formula  symmetry  system  theory  remark  result  measured
Ca₂Pd₃AgAs₄  P-4m2  -  DFT-r2SCAN  -  electrons per atom (filled shells, Pd 4d) 9.3; band centre from the Fermi level (filled shells, Pd 4d) -3.53 eV; electrons per atom (filled shells, Ag 4d) 9.8; band centre from the Fermi level (filled shells, Ag 4d) -5.11 eV; electrons per atom (filled shells, As 4s) 1.7; band centre from the Fermi level (filled shells, As 4s) -11.25 eV  -
Ti₂Pd₂Sn  R-3m  -  DFT-r2SCAN  -  electrons per atom (filled shells, Sn 5p) 3.2; band centre from the Fermi level (filled shells, Sn 5p) -3.49 eV  -
Ti₂TaAl₅  Pmmm  -  DFT-r2SCAN  -  density 5.372 g/cm³; mean distance to the nearest neighbour 2.752 Å; lattice constant a 3.867 Å; lattice constant b 4.046 Å; lattice constant c 8.131 Å; mean distance from the Ta site to its 12 nearest neighbours 2.843 Å  -
ScPt2In7  I4/mmm  (103) surface  DFT-r2SCAN  -  work function 3.9 eV  -
copper metasilicate  R3c  -  BLYP+D3(BJ)  -  largest spin moment on one atom 0.573 μB  -
CrPSeS₃  C2/m  -  r2SCAN+rVV10 and HSE06  -  electronic permittivity 6.52; ionic permittivity 1.79; refractive index 2.55; birefringence 0.659; reflectance below the gap 0.191; electronic polarisability 19.4 Å³ per formula unit  -
Ag2MgMnO4  P2/m  at 300 K  r2SCAN+U  -  cubic forces at classical thermal displacements percent of harmonic 16; four phonon percent of heat carrying phonons scattering 18; tunnelling percent of conductivity 1  -
La₂Au₃ZnSi₄  P-4m2  -  DFT-r2SCAN  -  unscreened plasma energy of free electrons 3.81 eV; least unscreened plasma energy over polarisations 2.74 eV; lowest plasmon 13.55 eV; sunlight absorbed by an opaque piece 43 %; daylight through a 10 nm film 22 %; width of hyperbolic range 0.00 eV  -
BaRuAs  P4/nmm  +1% biaxial strain in the (001) plane  DFT-HSE06  -  calculated band gap 0.0 eV  -
ZnN₆  C2  ε_biax = -0.8% in the (001) plane  DFT-r2SCAN  -  lowest optical phonon at the zone centre (negative if imaginary) 50.44 cm⁻¹; mean electronic relative permittivity 2.951; long-wavelength refractive index (mean over directions) 1.718  -
TaPt₅  C2/m  ε_biax = -1.5% in the (001) plane  EAM (force field)  -  lowest optical phonon at the zone centre (negative if imaginary) 71.83 cm⁻¹  -
SrPbBr4  C2/m  -  r2SCAN+rVV10  -  energy above hull 50 meV/atom; cohesive energy 3.52 eV/atom; density 4.74 g/cm³; formation energy with spin-orbit coupling -1.640 eV/atom  -
Ni₃Cu₃S₈  R-3m  neutral Cu_Ni, 28-atom supercell  DFT-PBEsol  -  density of states within about 0.4 eV of the Fermi level 0.655 states/eV per atom  -
Ba₃Au₈Sn₃  C2/m  -  DFT-r2SCAN  -  electrons per atom (filled shells, Ba 5p) 6.0; band centre from the Fermi level (filled shells, Ba 5p) -13.65 eV; electrons per atom (filled shells, Au 5d) 9.7; band centre from the Fermi level (filled shells, Au 5d) -4.50 eV; electrons per atom (filled shells, Sn 5s) 1.7; band centre from the Fermi level (filled shells, Sn 5s) -7.30 eV  -
BeAlB  F-43m  -  HSE06 + SOC  -  undoped Seebeck coefficient with scattering by density of states (300 K) -246 μV/K; undoped Seebeck coefficient with scattering by density of states (600 K) -140 μV/K; undoped Seebeck coefficient with scattering by density of states (900 K) -100 μV/K  -
Ga₂Si₂O₇  C2/m  -  DFT-PBEsol  without LO-TO splitting  top optical phonon 1197 cm-1  -
Pd₅Pt₅Ru₂  Pmma  2/2 superlattice  DFT-r2SCAN  -  volume 15 Å³/atom  -
C₁₁H₈F₇N₂O₃PS  Pc  -  r2SCAN+rVV10  -  mean Bader basin volume (F) 14.8 Å³  -
amorphous Ca-Al-Ga (30 at.% Al and 10 at.% Ga, balance Ca)  -  -  DFT-r2SCAN  a learned potential made the glass; this method failed its lab check  total thermal conductivity at 300 K 3.30 W/(m K); electronic thermal conductivity at 300 K 2.92 W/(m K); vibrational thermal conductivity at 300 K 0.38 W/(m K)  -
CdGeIn₄O₈  R3m  -  DFT-r2SCAN  -  static permittivity 19  -
HfTe  P-6m2  -  Boltzmann transport in two models of scattering (r2SCAN's bands fitted to HSE06's, with spin-orbit coupling)  -  two-signed Seebeck coefficient at 600 K 0.0 μV/K  -
Ag₂O₃ (110) deposited on Ge (111)  -  -  r2SCAN+rVV10  -  work of separation 4.04 J/m²; shortest distance across 1.73 Å; interface dipole 1.80 eV  -
berndtite (tin disulfide)  P-3m1  V_S, at the allowed chemical potentials that minimize its formation energy  r2SCAN+rVV10 with HSE06 band edges  further charges may be stable  formation energy with Fermi level at valence band top (charge +2) -1.03 eV; formation energy with Fermi level at valence band top (charge +1) 0.22 eV; formation energy with Fermi level at valence band top (charge 0) 1.58 eV  -
K2NiF4-type Ca2GeO4  I4/mmm  -0.75% biaxial strain in the (001) plane  DFT (LDA)  -  volume 11 Å³/atom  unstrained Ca2GeO4 (Pnma): volume 14.46 Å³/atom (295 K, diffraction)
LiSbS₂  C2/c  -  r2SCAN + SOC  The undoped crystal's own electrons and holes change the coefficient by 10 μV/K or more up to 10¹⁸ per cm³ at 600 K and up to 10¹⁹ at 900 K, and the second set's often at heavier doping and lower temperature too. Those values hang on the gap, and on giving electrons and holes the same relaxation time. r2SCAN usually makes a gap too narrow. HSE06 gives these bands a gap of 0.92 eV  undoped Seebeck coefficient (third, 300 K) 806 μV/K; undoped Seebeck coefficient (third, 600 K) 465 μV/K; undoped Seebeck coefficient (third, 900 K) 343 μV/K  -
InAlTe₃(100) surface  P2₁/c  slab thickness = 12.4 Å  r2SCAN+D4  -  surface energy 0.2 J/m2  -
Ag₂CdSiS₂Se₂  C2  [010] axis strained by +1.6%, remaining dimensions unchanged  DFT-HSE06  -  calculated smallest direct gap 1.820 eV; hole mass (harmonic mean over directions) 1.036 m_e; energy relative to the unstrained cell 1.113 meV/atom; uniaxial stress, positive in tension 1.105 GPa  -
Rh2Ir  P63/mmc  -  DFT-PBEsol  -  density 16.08 g/cm³; states at Fermi level 1.23 per eV per atom  -
Cs₃GaBi₂  Ibam  -  r2SCAN+rVV10  -  quadrupole coupling size (Bi) 637 MHz; highest NQR line (Bi) 105 MHz  -
Zn₄OTe₃  P-43m  ε_biax = +3% in the (001) plane  DFT-HSE06  -  lowest optical phonon at the zone centre (negative if imaginary) 56.23 cm⁻¹  -
silver selenide  Pnma  -  DFT-r2SCAN  -  elastic constant (C11) 74.0 GPa; elastic constant (C12) 55.5 GPa; elastic constant (C13) 50.7 GPa; elastic constant (C22) 98.4 GPa; elastic constant (C23) 54.2 GPa; elastic constant (C33) 77.6 GPa  -
VH₂ (111) deposited on 4H SiC (10-10)  -  -  r2SCAN+rVV10 with HSE06 band edges  this method failed a lab check: a barrier's change between two metals on one substrate  electron barrier 1.41 eV; hole barrier 1.73 eV  -